La2Ni2Sn (space group Immm, no. 71) by r2SCAN, harmonic -> ω_upper/ω_lower of the lowest phonon gap (r2SCAN, 1 if none) 1, phonon zero-point energy computed with the r2SCAN functional 18.6 meV/atom, S_vib(298 K, r2SCAN) 225.5 J/(mol K)
B2 ScCd by DFT (PBEsol) -> mean coefficient of linear thermal expansion at T = 300 K 12.44 ppm/K, thermodynamic Grüneisen parameter γth at 300 K 1.478, Cp(300 K) 50.18 J/(mol K), standard entropy at 298.15 K 80.32 J/(mol K)
scheelite-type barium molybdate(VI) (BaMoO4) by PET-OMat, harmonic (on a structure that the potential relaxed and DFT didn't) -> MLIP ratio of the top to the bottom of the first phonon gap (1 if gapless) 1.37, zero-point energy from a machine-learned potential 59.0 meV/atom, vibrational contribution to the entropy at T = 298 K (ML potential) 159.6 J/(mol K), harmonic vibrational heat capacity at T = 298 K using a machine-learning force field (MLFF) 118.8 J/(mol K) [observed: standard entropy = 33 cal/(mol K) (298 K), heat capacity = 114.7 J/(mol K) (298 K)]
CaAl2Si2-type BaMg2As2 by PET-OMAD-S (machine-learned potential) -> standard entropy at 298.15 K 175.10 J/(mol K)
sodium yttrium sulfide (NaYS2) (space group R-3m, no. 166), at a pressure of 0.5 GPa by PET-OMAD-S (machine-learned potential) -> wavenumber of the lowest-lying optical phonon at the Brillouin zone centre (negative if imaginary) 129.8 cm⁻¹, mean coefficient of linear thermal expansion at T = 300 K 19.00 ppm/K, CTE perpendicular to c at 300 K 12.35 ppm/K, c-axis coefficient of thermal expansion (CTE) at 300 K 32.30 ppm/K, thermodynamic Grüneisen parameter γth at 300 K 1.673, Cp(300 K) 95.44 J/(mol K)
KLiBe2H6 (space group C2) by PBEsol, harmonic -> ZPE (PBEsol) 143.7 meV/atom, vibrational entropy at 298 K (PBEsol) 124 J/(mol K), constant-volume heat capacity at 298 K (PBEsol, harmonic approximation) 124 J/(mol K)
molybdic oxide (MoO3) (space group P-1, no. 2) by PET-MAD, harmonic, on a structure that the potential relaxed and DFT didn't -> MLIP ratio of the top to the bottom of the first phonon gap (1 if gapless) 1.06, zero-point energy from a machine-learned potential 73.1 meV/atom, vibrational contribution to the entropy at T = 298 K (ML potential) 80.0 J/(mol K) [observed: MoO3 (orthorhombic, Pnma): standard entropy = 78 J/(mol K) (298 K)]
ReB2-type osmium diboride (OsB2) by PET-OMAD-S (machine-learned potential) -> standard entropy at 298.15 K 45.27 J/(mol K)
IrPt3 (space group Pm-3m) by DFT (PBEsol) -> mean coefficient of linear thermal expansion at T = 300 K 7.659 ppm/K, thermodynamic Grüneisen parameter γth at 300 K 2.556, Cp(300 K) 102.24 J/(mol K), standard entropy at 298.15 K 156.56 J/(mol K)
Mo (space group Im-3m) by PET-OMAD-S (machine-learned potential) -> mean coefficient of linear thermal expansion at T = 300 K 5.488 ppm/K, thermodynamic Grüneisen parameter γth at 300 K 1.690, Cp(300 K) 23.45 J/(mol K), standard entropy at 298.15 K 29.04 J/(mol K) [observed: linear thermal expansion coefficient = 5 10⁻⁶/K (bcc, 273 to 373 K), Grüneisen parameter = 1.45 (295 K, from tabulated expansion), heat capacity = 24.5 J/(mol K) (bcc, 293 K), standard entropy = 6.83 cal/(mol K) (298 K, low-temperature calorimetry)]
nickel monoboride (NiB) (space group Pnma, no. 62) by DFT (PBEsol) -> wavenumber of the lowest-lying optical phonon at the Brillouin zone centre (negative if imaginary) 179.4 cm⁻¹, mean coefficient of linear thermal expansion at T = 300 K 8.702 ppm/K, thermodynamic Grüneisen parameter γth at 300 K 1.838, Cp(300 K) 38.16 J/(mol K), standard entropy at 298.15 K 34.98 J/(mol K) [observed: NiB (Cmcm): heat capacity = 34.63 J/(mol K) (298.15 K), standard entropy = 30.13 J/(mol K) (298.15 K)]
gallium(III) antimonide (GaSb), at a pressure of 2 GPa by PET-OMAD-S (machine-learned potential) -> mean coefficient of linear thermal expansion at T = 300 K 4.172 ppm/K, thermodynamic Grüneisen parameter γth at 300 K 0.502, Cp(300 K) 47.54 J/(mol K), standard entropy at 298.15 K 77.74 J/(mol K) [observed: GaSb (F-43m) at ambient pressure: Grüneisen parameter = 0.75 (high-temperature value, thermal expansion), heat capacity = 48 J/(mol K), standard entropy = 18.18 cal/(mol K) (298.15 K); GaSb (zincblende, F-43m) at ambient pressure: linear thermal expansion coefficient = 6.9 10⁻⁶/K (300 K)]
CsCl-type rubidium bromide (RbBr) by DFT (PBEsol) -> mean coefficient of linear thermal expansion at T = 300 K 52.00 ppm/K, thermodynamic Grüneisen parameter γth at 300 K 2.206, Cp(300 K) 54.52 J/(mol K), standard entropy at 298.15 K 107.78 J/(mol K) [observed: RbBr (Fm-3m): Grüneisen parameter = 1.47 (300 K), heat capacity = 52.84 J/(mol K) (298 K), standard entropy = 25.88 cal/(mol K) (298 K); RbBr (rock-salt, Fm-3m): linear thermal expansion coefficient = 36.98 10⁻⁶/K (single crystal, 270 K, interferometry)]
AcNbO4 (space group I4_1/a, no. 88) by PBEsol, quasi-harmonic to first order, at constant pressure -> constant-pressure heat capacity at 300 K calculated with PBEsol 118.8 J/(mol K)
Hf4ZrH5 (space group P4_2/m, no. 84), element: H by a learned potential, harmonic, at constant volume, on a structure that the potential relaxed and DFT didn't -> harmonic vibrational heat capacity at T = 298 K using a machine-learning force field (MLFF) 130 J/(mol K)
cubic perovskite CaNiH3, element: Ni by r2SCAN, harmonic -> ω_upper/ω_lower of the lowest phonon gap (r2SCAN, 1 if none) 2.69, phonon zero-point energy computed with the r2SCAN functional 120.7 meV/atom, S_vib(298 K, r2SCAN) 64.5 J/(mol K), Ni phonon band center from r2SCAN 169 cm⁻¹, mean force constant of Ni (r2SCAN) 118 N/m, one-dimensional root-mean-square displacement of nickel at 0 K from r2SCAN 0.0433 Å
BaAgAs (space group P6_3/mmc, no. 194), element: Ba by PBEsol, harmonic -> ratio of upper to lower edge frequency of the lowest phonon band gap (PBEsol, 1 if no gap) 1.2, ZPE (PBEsol) 19.1 meV/atom, vibrational entropy at 298 K (PBEsol) 135.0 J/(mol K), average Ba vibrational frequency (PBEsol) 82 cm⁻¹, PBEsol average force constant of barium 59 N/m, Ba RMS thermal displacement per Cartesian direction at 0 K from PBEsol 0.0404 Å
Li2Si3B2O10 (space group P3_121, no. 152) by a learned potential, harmonic, at constant volume, on a structure that the potential relaxed and DFT didn't -> harmonic vibrational heat capacity at T = 298 K using a machine-learning force field (MLFF) 238 J/(mol K)
NaPd2Si2 (space group I4/mmm, no. 139) by PBEsol, quasi-harmonic to first order, at constant pressure -> constant-pressure heat capacity at 300 K calculated with PBEsol 118.5 J/(mol K)
IrPS (space group Pmn2_1, no. 31), temperature: 300 by self-consistent phonons (a learned potential corrected by PBEsol, on DFT's structure as the potential relaxed it when warm) -> S_vib(300 K) from SCPH with a PBEsol-corrected MLIP 61.8 J/(mol K), temperature above which SCPH gives no imaginary phonon modes (PBEsol-corrected potential) 0.0 K
α-Ti (space group P63/mmc) by DFT (PBEsol) -> wavenumber of the lowest-lying optical phonon at the Brillouin zone centre (negative if imaginary) 127.7 cm⁻¹, mean coefficient of linear thermal expansion at T = 300 K 7.257 ppm/K, thermodynamic Grüneisen parameter γth at 300 K 1.087, Cp(300 K) 24.31 J/(mol K), standard entropy at 298.15 K 31.73 J/(mol K) [observed: linear thermal expansion coefficient = 8.4 10⁻⁶/K (α, high purity), Grüneisen parameter = 1.15 (295 K, from tabulated expansion), heat capacity = 6 cal/(mol K) (α, 298.16 K), standard entropy = 30.6 J/(mol K) (298 K)]
AlBP2 (space group R3m, no. 160) by DFT (PBEsol) -> wavenumber of the lowest-lying optical phonon at the Brillouin zone centre (negative if imaginary) 128.4 cm⁻¹, mean coefficient of linear thermal expansion at T = 300 K 4.006 ppm/K, CTE perpendicular to c at 300 K 5.113 ppm/K, c-axis coefficient of thermal expansion (CTE) at 300 K 1.792 ppm/K, thermodynamic Grüneisen parameter γth at 300 K 0.654, Cp(300 K) 74.76 J/(mol K)
Tm2ZnGa3 (space group P3m1, no. 156) by PBEsol, quasi-harmonic to first order, at constant pressure, with the electrons' part, if any -> constant-pressure heat capacity at 300 K calculated with PBEsol 149.4 J/(mol K)
ScZr2Ga2 (space group P4/mbm, no. 127) by a learned potential, harmonic, on a structure that the potential relaxed and DFT didn't -> MLIP ratio of the top to the bottom of the first phonon gap (1 if gapless) 1, zero-point energy from a machine-learned potential 29.9 meV/atom, vibrational contribution to the entropy at T = 298 K (ML potential) 167.5 J/(mol K)
Fe4GaB4 (space group Immm, no. 71) by PBEsol, quasi-harmonic to first order, at constant pressure, with the electrons' part, if any -> constant-pressure heat capacity at 300 K calculated with PBEsol 173.7 J/(mol K)
SrRh2Cu3 (space group P6/mmm, no. 191), element: Sr by PBEsol, harmonic -> ratio of upper to lower edge frequency of the lowest phonon band gap (PBEsol, 1 if no gap) 1, ZPE (PBEsol) 28.9 meV/atom, vibrational entropy at 298 K (PBEsol) 208.8 J/(mol K), constant-volume heat capacity at 298 K (PBEsol, harmonic approximation) 142.2 J/(mol K), average Sr vibrational frequency (PBEsol) 123 cm⁻¹, Sr RMS thermal displacement per Cartesian direction at 298 K from PBEsol 0.092 Å
Li2CoAlO4 (space group C2/m, no. 12) by r2SCAN+U, harmonic, at constant volume -> harmonic isochoric heat capacity at 298 K from r2SCAN with a Hubbard U correction 136.0 J/(mol K)
TiTaCN (space group P4/mmm, no. 123) by DFT (PBEsol) -> standard entropy at 298.15 K 71.72 J/(mol K)
Cs2PbF4 (space group Aea2) by a learned potential, harmonic, at constant volume, on a structure that the potential relaxed and DFT didn't -> harmonic vibrational heat capacity at T = 298 K using a machine-learning force field (MLFF) 166.6 J/(mol K)
rhenium oxide trichloride (ReOCl3) (space group C2/m, no. 12) by a learned potential, harmonic, on a structure that the potential relaxed and DFT didn't -> MLIP ratio of the top to the bottom of the first phonon gap (1 if gapless) 1.14, zero-point energy from a machine-learned potential 45.6 meV/atom, vibrational contribution to the entropy at T = 298 K (ML potential) 144.0 J/(mol K)
CdTl2Te4 (space group I-4, no. 82) by PET-OMAD-S (machine-learned potential) -> wavenumber of the lowest-lying optical phonon at the Brillouin zone centre (negative if imaginary) 39.44 cm⁻¹, mean coefficient of linear thermal expansion at T = 300 K 8.643 ppm/K, thermodynamic Grüneisen parameter γth at 300 K 0.550, Cp(300 K) 172.13 J/(mol K), standard entropy at 298.15 K 358.40 J/(mol K)
Mo5Re3 (space group P-4m2, no. 115) by PBEsol, harmonic -> ratio of upper to lower edge frequency of the lowest phonon band gap (PBEsol, 1 if no gap) 1, ZPE (PBEsol) 29.8 meV/atom, vibrational entropy at 298 K (PBEsol) 268.8 J/(mol K)